Simulation summary

Y2NiF8 (No. 12) was studied in HSE06, where its calculated Eg^dir equals 6.35 eV.
Within r²SCAN+rVV10, CsCaAs (No. 129) is found to have a calculated Eg^dir of 2.10 eV.
NaSr6NiTi2O12 (No. 155) was studied in r²SCAN, where its calculated Eg^dir equals 0.72 eV.
MgS (No. 216) was studied in HSE06+D3, where its calculated Eg^dir equals 4.73 eV, its density equals 2.14 g/cm3 and its energy above the convex hull of competing phases equals 116 meV atom⁻¹. Experimentally, MgS (Fm-3m) has a density of 2.7 g/cm³.
Within HSE06, SrP3 (C2/m) is found to have a calculated Eg^dir of 0.96 eV, a calculated band gap with SOC of 0.96 eV, a density of 3.37 g/cm3 and an energy above the convex hull of competing phases of -32 meV atom⁻¹.
Within HSE06, AcTiO3Cl (No. 12) is found to have a calculated Eg^dir of 5.05 eV, a calculated band gap with SOC of 4.86 eV and a calculated lowest direct energy gap with spin–orbit effects of 5.01 eV.
ordered GeSe0.5S0.5 (No. 26) was studied in HSE06, where its calculated Eg^dir equals 1.70 eV and its calculated band gap with SOC equals 1.37 eV. When GeSe0.5S0.5 (alloy, Pnma) is measured, the smallest direct gap is 1.38 eV (polarised absorption and photoreflectance) and the band gap is 1.38 eV (polarised absorption and photoreflectance).
Within HSE06, LuCl3 (No. 12) is found to have a calculated Eg^dir of 6.26 eV and a calculated band gap with SOC of 6.13 eV.